C₁₃H₁₀BrF₃N₂O₂ (#2) by HSE06 hybrid DFT → calculated E_gap 3.50 eV
Ag6TeSe2 (C2/c) by r2SCAN meta-GGA → N(EF) including spin-orbit coupling 0.013 per eV per atom
Ti₃Ru₂Ag intermetallic (#123) by r2SCAN meta-GGA → electronic density of states at the Fermi level N(EF) 0.70 per eV per atom
NiInGaF6 (P312) by r2SCAN+U → Vzz(Ni) 0.64 ×10²¹ V/m², EFG asymmetry (Ni) 0.00, magnitude of e²qQ/h at the Ni site 2.49 MHz, highest zero-field quadrupole resonance frequency of the Ni nuclei 1.25 MHz, Vzz(In) -3.04 ×10²¹ V/m², EFG asymmetry (In) 0.00
TiVCu intermetallic (#129) by r2SCAN meta-GGA → avg. Bader vol. (Ti) 11.4 Å^3, avg. Bader vol. (V) 15.4 Å^3, avg. Bader vol. (Cu) 15.2 Å^3
ZrAuCu₄ intermetallic (#216), +1.6% biaxial strain in the (111) plane, other dimensions held by DFT (PBEsol) → frequency of the lowest Γ-point optical mode (negative values denote imaginary frequencies) 96.25 cm⁻¹
AgCuIn₂Sn₂S₈ (#44), electrons in the conduction band by HSE06 with spin–orbit coupling → thermopower S with 1e+18 carriers/cm³ at 900 K -508 μV/K, thermopower S with 1e+19 carriers/cm³ at 900 K -318 μV/K, thermopower S with 1e+20 carriers/cm³ at 900 K -171 μV/K
Ba2In2O5 (Ima2), neutral Ba vacancy, Ba-rich by r2SCAN meta-GGA → unrelaxed formation energy E_f 9.66 eV
LaFeGeSi (#11) by r2SCAN meta-GGA → C11 188 GPa, C12 61.1 GPa, C13 39.3 GPa, C22 158 GPa, C23 52.0 GPa, C33 150 GPa
fluorite-type strontium difluoride by optB88-vdW → average volume per atom 16.4 Å³ per atom [lab value: volume 16.26 Å³/atom (diffraction)]
ZrTi2Se6 (C2/m) by r2SCAN+rVV10 → average volume per atom 24.0 Å³ per atom
Fe3Co4Al (P4/mmm) by r2SCAN meta-GGA → mean vibrational wavenumber of the Fe sublattice 239 cm⁻¹, mean vibrational wavenumber of the Co sublattice 230 cm⁻¹, mean vibrational wavenumber of the Al sublattice 323 cm⁻¹
copper molybdenum telluride (Cu₂MoTe₄) (#121), no spin by r2SCAN+rVV10 → E_form -0.12 eV/atom
CaCdAl₄ intermetallic (#216) by DFT (PBEsol) → density of states within about 0.2 eV of the Fermi energy 0.495 states/eV per atom, directionally averaged bare plasma frequency 5.970 eV, product of resistivity and electron mean free path, averaged over directions 11.73 10⁻¹⁶ Ω m²
thorium thallium indium fluoride (ThTlInF₆) (#174), +3% biaxial strain in the (0001) plane, other dimensions held by PET-OMat-S (machine-learned potential) → strain energy per atom 8.877 meV atom⁻¹, ⟨σ∥⟩ (tension positive) 2.430 GPa
BaSi6ON8 (Imm2) by r2SCAN meta-GGA → total (electronic + ionic) dielectric constant 11.7